Computed values

| Formula | Symmetry | Case | experiment | Method | V/N [Å3/atom] |
|---|---|---|---|---|---|
| TiZn | P4/nmm, #129 | - | - | HISS | 15.5 |
| Cu2HgIn2Se3S2 | Cm, #8 | - | - | HISS | 24.0 |
| RbSrPuBr6 | P-31c, #163 | - | - | r2SCAN+U | 41.9 |
| YAgAl | P-62m, #189 | - | - | DFT (PBEsol) | 20.7 |
| Ge2Si5C | Cmm2, #35 | - | - | GFN1-xTB (tight binding) | 19.8 |
| LiBaCeO3 | Cmcm | - | - | r2SCAN+U | 16.1 |
| AlMo4N5 | P2_12_12, #18 | - | - | DFT (r2SCAN) | 10.7 |
| SrMgPt2Sn | I-4m2, #119 | - | - | DFT (PBEsol) | 21.8 |
| Zr3FeRh2 | P4/mmm | - | - | DFT (r2SCAN) | 17.3 |
| NiRu4Ga5 | P4/mmm, #123 | - | - | DFT (r2SCAN) | 13.2 |
| ordered ZnSiAs0.5P1.5 | C2, #5 | - | - | DFT (r2SCAN) | 19.5 |
| Zr2Cu7 | C2/m, #12 | - | - | DFT (r2SCAN) | 13.8 |
| K3CoFe3O8 | P1, #1 | - | - | hybrid DFT (HSE06) | 16.8 |
| calcium cyanamide | P6_3/mmc, #194 | - | CaCN2 (R-3m): volume = 14.54 Å³/atom (diffraction) | AM05 | 14.6 |
| ScZrRu | Cmcm, #63 | - | - | DFT (r2SCAN) | 19.1 |
| ordered Hf0.25Zr0.75B | Cm, #8 | - | - | DFT (r2SCAN) | 13.4 |
| Mg11Ni4Sn9 | Cmmm, #65 | - | - | DFT (r2SCAN) | 20.3 |
| ordered FeTe0.5Se0.5S | Pm, #6 | - | - | PET-OMat-S (machine-learned potential) | 16.7 |
| ZrSn2S4Se2 | Cm, #8 | -0.75% biaxial strain in the (010) plane | - | HSE06+D3(BJ) | 22.6 |
| FrNa4Br5 | Immm, #71 | - | - | DFT (PBEsol) | 31.5 |
| Ba3Fe2Sc2GePO5 | I4mm, #107 | - | - | DFT (r2SCAN) | 17.4 |
| Ag3Cd2SbO6 | C2/m, #12 | - | - | DFT (r2SCAN) | 15.0 |
| Zr3VIn2C2 | P3m1 | - | - | DFT (r2SCAN) | 17.2 |
| MgIn4P4Te | R3m, #160 | - | - | r2SCAN+rVV10 | 26.8 |
| ordered In2.5Ga0.5S4 | I-4, #82 | - | - | r2SCAN+SOC | 23.4 |
| AcCuUS5 | C2/c, #15 | - | - | r2SCAN+rVV10 | 24.2 |
| IrZnB | P2_1/m, #11 | - | - | DFT (r2SCAN) | 11.9 |
| CuNiRu2O6 | P-1, #2 | - | - | r2SCAN+U | 10.5 |
| LaIrPtSi2 | P4/nmm | - | - | DFT (r2SCAN) | 17.9 |
| SrZn4Ge3 | P4/mmm, #123 | - | - | MACE-MPA-0 (machine-learned potential) | 19.9 |
| chalcostibite copper antimony disulfide | Pnma, #62 | -0.8% uniaxial strain along [010] | unstrained CuSbS2 (Pnma): volume = 20.70 Å³/atom (diffraction) | DFT (PBEsol) | 19.9 |
| LaCoInGaBi | Pmm2, #25 | 2 + 2 superlattice | - | PET-OMat-S (machine-learned potential) | 24.8 |